How well do first-principles methods describe α-Sr?

Density: calculated: DFT (PBEsol) 2.807 g/cm³; r²SCAN+rVV10 2.59 g/cm³; DFT (r2SCAN) 2.561 g/cm³; DFT (PBE) 2.659 g/cm³; vdW-DF3-opt2 2.81 g/cm³ | expt.: 2.582 g/cm³ (293 K); 2540 kg/m³, or 2.54 g/cm³ (293 K)
Band gap: calculated: rev-vdW-DF2 0.00 eV; DFT (PBEsol) 0.00 eV; DFT (PBE) 0.00 eV; vdW-DF-cx 0.00 eV; BLYP 0.00 eV; HSE03 0.00 eV; DFT (LDA) 0.00 eV; r²SCAN+D3(BJ) 0.00 eV; hybrid DFT (HSE06) 0.00 eV; r²SCAN+rVV10 0.00 eV; LDA (VWN) 0.00 eV; DFT (r2SCAN) 0.00 eV; PBE+SOC 0.00 eV; AM05 0.00 eV | expt.: 0 eV (a metal, no gap)
Longitudinal speed of sound: calculated: rVV10 2.86 km/s; DFT (PBE) 2.73 km/s; DFT (r2SCAN) 2.62 km/s; BLYP 2.72 km/s; DFT (LDA) 2.89 km/s; vdW-DF-cx 2.79 km/s; vdW-DF2 2.85 km/s; optB86b-vdW 2.82 km/s; vdW-DF3-opt2 2.84 km/s; optB88-vdW 2.85 km/s; LAK 2.7 km/s; AM05 2.77 km/s; BEEF-vdW 2.61 km/s; DFT (PBEsol) 2.82 km/s | expt.: 2780 m/s, or 2.78 km/s (α (Cu type, fcc)); 2760 m/s, or 2.76 km/s (fcc, 298 K)